First-principles data

Formula; Symmetry; System; lab value; Method; Remark; Result
Zr2Fe2GeSb; I-42d; -; -; r2SCAN; -; "density 7.155 g/cm3; mean nearest-neighbour distance 2.606 angstrom; unit-cell parameter a 6.106 angstrom; unit-cell edge length c 12.16 angstrom; mean distance between the iron site and the 8 closest atoms 2.641 angstrom"
ordered Mg0.5Zn0.5BeSe2; P-42m; -; -; r2SCAN; -; ΔHf -0.99 eV atom⁻¹
CrCo4Ni; P4/mmm; -; -; r2SCAN; -; "volume-normalised absorption cross-section of a small spherical particle in water over 400–700 nm 11 μm²/μm³; volume-normalised absorption cross-section of a small spherical particle in water over 700–1350 nm 3.2 μm²/μm³"
Sn5C2Ge3; Cm; -; -; PET-OMat-S (machine-learned potential); -; ΔHf 0.45 eV atom⁻¹
HgFeCl2; C2/m; -; -; r2SCAN+U+rVV10; -; "principal EFG component Vzz at the Fe site 20.8 ×10²¹ V/m²; asymmetry parameter of the electric field gradient at Fe 0.09; principal EFG component Vzz at the Cl site -1.74 ×10²¹ V/m²; asymmetry parameter of the electric field gradient at Cl 0.21; magnitude of CQ(Cl) 3.44 MHz; highest Cl NQR frequency 1.74 MHz"
NpFe4Al8; I4/mmm; -; -; r2SCAN; -; cell volume per atom 14.7 Å³ per atom
La6WO12; R-3; Cl_O, site 18f at 0.04 0.86 0.89, in the growth that favours it most; -; r2SCAN with HSE06 band edges; -; energy of defect formation with the Fermi level at the gap centre 0.78 eV
amorphous Ta2O5; -; interstitial N, mean over sites; -; r2SCAN; "the same calculation in HSE06 failed its lab check; a learned potential made the glass"; "(0/3-) charge transition level above the VBM 2.12 eV; (+/3-) charge transition level above the VBM 2.00 eV"
CsHgCo2Br8; R-3; -; -; r2SCAN+U+rVV10; -; "5p-projected electron count per Cs site in the occupied bands 6.0; cesium 5p band centre (filled states only, Fermi level at zero) -6.65 eV; 5d-projected electron count per Hg site in the occupied bands 10; mercury 5d band centre (filled states only, Fermi level at zero) -5.77 eV; 3d-projected electron count per Co site in the occupied bands 7.2; cobalt 3d band centre (filled states only, Fermi level at zero) -3.37 eV"
La2Cu3Ga; Imm2; -; -; r2SCAN; -; "unscreened free-carrier plasma energy ħω_p 3.27 eV; smallest principal value of unscreened ħω_p 2.95 eV; lowest bulk plasmon energy 11.66 eV; plasmonic figure of merit −ε′/ε″ at 633 nm 0.55; solar absorptance αs (opaque) 36 %; daylight transmission at 10 nm thickness 34 %"
ordered Cd0.5Zn0.5Se0.875Te0.125; Pmm2; -; -; MS0; -; reciprocal of the direction-averaged inverse hole effective mass 0.248 m0
CaPtZn; Pnma; -; -; r2SCAN; -; bulk modulus K 87 GPa
CmTiO3; Pnma; -; -; r2SCAN+U; -; "Cm spin moment magnitude (with SOC) 6.17 Bohr magnetons; magnitude of the Ti spin magnetic moment with spin-orbit coupling 0.65 Bohr magnetons; spin contribution to the total magnetic moment with SOC 5.83 μB per formula unit"
NaAg2; Fd-3m; -; -; r2SCAN; -; "principal EFG component Vzz at the Na site 0.00 ×10²¹ V/m²; principal EFG component Vzz at the Ag site -11.2 ×10²¹ V/m²; asymmetry parameter of the electric field gradient at Ag 0.00"
PtCOI2; C2/c; -; -; r2SCAN+rVV10; -; theoretical bandgap 1.80 eV
NiO; P4_2/mmc; -; NiO (Fm-3m): volume 9.11 Å³/atom (diffraction); MACE-MPA-0 (machine-learned potential); -; cell volume per atom 11.0 Å³ per atom